DFT results

According to HSE06 hybrid DFT, Cs<sub>2</sub>PdH<sub>6</sub> (Fm-3m, No. 225) has a calculated smallest direct gap of 4.39 eV and a calculated band gap in the presence of spin-orbit coupling of 4.38 eV.
At the r2SCAN meta-GGA level, CsRbLa<sub>2</sub>Th<sub>2</sub>Ti<sub>2</sub>O<sub>12</sub> (P1, No. 1) shows a calculated smallest direct gap of 3.51 eV.
According to r2SCAN+rVV10, Cs2NaCaCl5 (Cmc21) has a calculated smallest direct gap of 5.46 eV.
At the HSEsol level, chalcopyrite CuFeS<sub>2</sub> shows a calculated smallest direct gap of 1.66 eV. In the lab, CuFeS2 (I-42d) shows a smallest direct gap of 0.76 eV (film, spectroscopic ellipsometry).
According to HSE06 hybrid DFT, Rb<sub>3</sub>La<sub>2</sub>PuSe<sub>6</sub> (C2/m, No. 12) has a calculated smallest direct gap of 2.81 eV.
At the r2SCAN+rVV10 level, C5H6O4 (P-1) shows a calculated smallest direct gap of 4.17 eV.
According to r2SCAN+rVV10, CsRbZnI<sub>4</sub> (P2<sub>1</sub>/m, No. 11) has a calculated smallest direct gap of 3.64 eV and a calculated band gap in the presence of spin-orbit coupling of 3.42 eV.
According to HSE06 hybrid DFT, CsAsTeO6 (Imma) has a calculated smallest direct gap of 2.37 eV, a calculated band gap in the presence of spin-orbit coupling of 1.97 eV, a density of 6.01 g/cm³ and a decomposition energy ΔE<sub>d</sub> (compound minus competing phases) of 62 meV atom⁻¹.
According to HSE06 hybrid DFT, KYGeS3 (P21/m, no. 11) has a calculated smallest direct gap of 1.84 eV and a calculated band gap in the presence of spin-orbit coupling of 1.72 eV.
According to r2SCAN+D4, ICl (P21/c) has a calculated smallest direct gap of 2.08 eV.
At the HSE06 hybrid DFT level, KCdAs (P4/nmm, No. 129) shows a calculated smallest direct gap of 0.90 eV.
According to HSE06 hybrid DFT, CaO (Pm-3m, No. 221) has a calculated smallest direct gap of 4.83 eV. Measurements on CaO (phase not stated) find a smallest direct gap of 6.88 eV (2 K, at X).
At the HSE06 hybrid DFT level, ZnTaO<sub>3</sub>F (P-1, No. 2) shows a calculated smallest direct gap of 6.18 eV, a calculated band gap in the presence of spin-orbit coupling of 6.00 eV and a calculated lowest direct energy gap with spin–orbit effects of 6.16 eV.
According to r2SCAN+rVV10, Cs<sub>2</sub>SnSe<sub>4</sub> (C2/m, No. 12) has a calculated smallest direct gap of 1.83 eV and a calculated band gap in the presence of spin-orbit coupling of 1.71 eV.
According to r2SCAN meta-GGA, PuTaO6 (C2/m) has a calculated smallest direct gap of 1.38 eV and a calculated band gap in the presence of spin-orbit coupling of 1.20 eV.
At the r2SCANh level, ScSbS<sub>3</sub> (Pnma, No. 62) shows a calculated smallest direct gap of 2.30 eV, a calculated band gap in the presence of spin-orbit coupling of 2.21 eV, a density of 3.68 g/cm³ and a decomposition energy ΔE<sub>d</sub> (compound minus competing phases) of -3 meV atom⁻¹.